Computed values

Calculations on Se_{Te} in Cs2Te2 (Pbam) (defect formation energy minimized over growth conditions) with r2SCAN+rVV10 with HSE06 band edges yield a defect formation energy of the 0 charge state for E_F at the valence band edge of 0.06 eV, a defect formation energy of the -1 charge state for E_F at the valence band edge of 1.60 eV and a defect formation energy of the -2 charge state for E_F at the valence band edge of 3.34 eV.

Calculations on Ba3MgRu2O9 (P63/mmc) with r²SCAN yield a 5p-projected electron count per Ba site in the occupied bands of 5.9, an occupied Ba 5p band center relative to the valence band maximum of -11.16 eV, a 4d-projected electron count per Ru site in the occupied bands of 5.6, an occupied Ru 4d band center relative to the valence band maximum of -4.15 eV, a 2p-projected electron count per O site in the occupied bands of 5.1 and an occupied O 2p band center relative to the valence band maximum of -2.81 eV.

With MACE-MPA-0 (machine-learned potential), we obtain for TiPd3Zn2 (P4/mmm) (remark: without LO-TO splitting) a top zone-centre optical mode of 209 cm^-1.

With r2SCAN shifted to the HSE06 gap, we obtain for LiYSe2 (R-3m) an ordinary-ray index of refraction at a wavelength of 589 nm of 2.64 and a refractive index n_c at 589 nm of 2.51.

With HSE06, we obtain for MgCd2HgTe4 (P-42m) (at 1 GPa) (remark: without LO-TO splitting) a top zone-centre optical mode of 255 cm^-1.

With r²SCAN, we obtain for Ti4MoRh3 (I4/mmm) an avg. Im ε_inter for λ from 800 to 2500 nm of 38.

Calculations on CuHgPdO4 (Imma) with r²SCAN yield a m_h* (∥ a) of 4.2 mₑ, a m_h* (∥ b) of 4.3 mₑ and a m_h* along c of 5.0 mₑ.

With r2SCAN+U, we obtain for K2CuP4O12 (Cc) a magnetic moment at the Cu site of 0.78 Bohr magnetons.

Calculations on Si2N2O(110) (Cmc2_1) on GeAsSe(001) (Pnna) with r2SCAN+rVV10 with HSE06 band edges yield a valence band offset E_v(film) − E_v(substrate) of -0.36 eV and a conduction band offset E_c(film) − E_c(substrate) of 4.01 eV.

Calculations on Sr3Zn2In4 (C2/m) with r²SCAN yield an ε″ (interband, 0.5 eV) of 42, an ε″ (interband, 0.75 eV) of 31, an ε″ (interband, 1 eV) of 25, an ε″ (interband, 1.25 eV) of 29, an ε″ (interband, 1.5 eV) of 24 and an ε″ (interband, 2 eV) of 18.

Calculations on RhGeSbO6 (P-31c) with r²SCAN yield a wavenumber of the most intense infrared band of 569 cm^-1, an intensity of the strongest IR band of 2161 km/mol, a total intensity of the IR-active modes of 7039 km/mol and a frequency of the highest polar LO mode of 730 cm^-1.

With HSE12, we obtain for MgHf5 (P-62m) (cell parameters taken from MgAg5) a theoretical band gap of 0.00 eV.

Calculations on Nb3V3Pt2(10-10) surface (R32) (thickness t = 10.1 Å) with r²SCAN yield a surface energy per unit area of 2.71 J/m2.

With r2SCAN+rVV10, we obtain for Ba3In2Sb4 (C2/m) a DOS(E_F) (with SOC) of 0.12 per eV per atom.

With r2SCAN+rVV10, we obtain for PbSnTe2(10-14) surface (R3m) (Sn termination above Te and, on the other side, Pb termination above Te) a surface energy γ̄ (mean of top and bottom surfaces) of 0.41 J/m2 and a half the trace of the mean surface stress tensor (tensile positive) of 0.5 N/m.

With MS-PBEl, we obtain for In2CoSn (P63/mmc) a density of electronic states g(E) within roughly 0.2 eV on either side of the Fermi level of 0.513 states/eV per atom, an electron spin polarization in an energy window around E_F of -0.82 % and a largest local spin magnetic moment μ_spin of 1.054 Bohr magnetons.

Calculations on NaGa(CO3)2 (R-3) with r2SCAN with spin–orbit coupling yield a spin splitting of the valence band of 0.00 meV, a valence-band spin-splitting coefficient α of 0.00 eV Å, a CB spin splitting of 0.00 meV and a k-linear conduction-band spin-splitting coefficient of 0.00 eV Å.

With r²SCAN, we obtain for RuAsP (Pmn2_1) an average QTAIM charge of Ru of 0.11 e, an average QTAIM charge of As of 0.01 e and an average QTAIM charge of P of -0.12 e.

Calculations on BiCu3Se4 (I-42m) with r²SCAN yield a mean atomic volume of 23.4 Å³/atom.

With PBEsol, we obtain for MgZn2O3 (I-4m2) (+2% biaxial strain in the (110) plane) a theoretical E_g^dir of 1.268 eV. Experiment gives MgZn2O3 (alloy, P63mc) a band gap of 3.99 eV (film, optical transmission).

With r²SCAN, we obtain for Ca2PdPtGe4 (Amm2) an elastic constant C44 of 28.4 GPa, an elastic constant C55 of 15.9 GPa and an elastic constant C66 of 59.7 GPa.

Calculations on Pd2Cu3Au (Cmmm) with r²SCAN yield an ε″ (interband, 3 eV) of 10 and an ε″ (interband, 5 eV) of 5.1.

With r2SCAN+rVV10, we obtain for TaRu(110) (P4/mmm) on top of TiB2(0001) (P6/mmm), lattice match 4 an interfacial work of separation of 5.68 J/m2, a shortest nearest-neighbour distance across the interface of 2.18 angstrom and a Φ(film) − Φ(substrate) of -1.58 eV.

With MACE-MPA-0 (machine-learned potential), we obtain for BaLuMn2O6 (P4/mmm) a bulk modulus of 163 GPa.